{"formula": "InAlO3", "sg": "R3c", "xc": "HSE06", "atomic volume [Å³ per atom]": 10.1}
{"formula": "orthorhombic Hg₄K₃", "sg": "No. 71", "xc": "r2SCAN", "atomic volume [Å³ per atom]": 36.5}
{"formula": "tetragonal pentaniobium trisilicide (Nb₅Si₃)", "sg": "No. 140", "measured": "volume 16.03 Å³/atom (diffraction)", "xc": "optB86b-vdW", "atomic volume [Å³ per atom]": 16.1}
{"formula": "Cd2PI", "sg": "Pna21", "xc": "r2SCAN", "atomic volume [Å³ per atom]": 32.3}
{"formula": "trigonal GeGa₄STe₆", "sg": "No. 164", "xc": "rVV10", "atomic volume [Å³ per atom]": 27.3}
{"formula": "scheelite strontium tungstate", "xc": "r2SCAN+D3(BJ)", "atomic volume [Å³ per atom]": 14.5}
{"formula": "monoclinic germylrubidium (RbGeH₃)", "sg": "No. 11", "xc": "r2SCAN", "atomic volume [Å³ per atom]": 18.9}
{"formula": "Ga4BP5", "sg": "R3m", "xc": "PBEsol", "atomic volume [Å³ per atom]": 18.4}
{"formula": "Hf2Cr3Pt", "sg": "R-3m", "xc": "PET-OMat-S (machine-learned potential)", "atomic volume [Å³ per atom]": 15.4}
{"formula": "LaLuCu2O2Te2", "sg": "P4mm", "xc": "HSE06", "atomic volume [Å³ per atom]": 19.4}
{"formula": "orthorhombic NiCoSc₆", "sg": "No. 47", "case": "under uniaxial strain of -1.2% in the [010] direction", "xc": "PBEsol", "atomic volume [Å³ per atom]": 19.4}
{"formula": "monoclinic Sr₂SnO₉P₂", "sg": "No. 15", "xc": "r2SCAN", "atomic volume [Å³ per atom]": 12.7}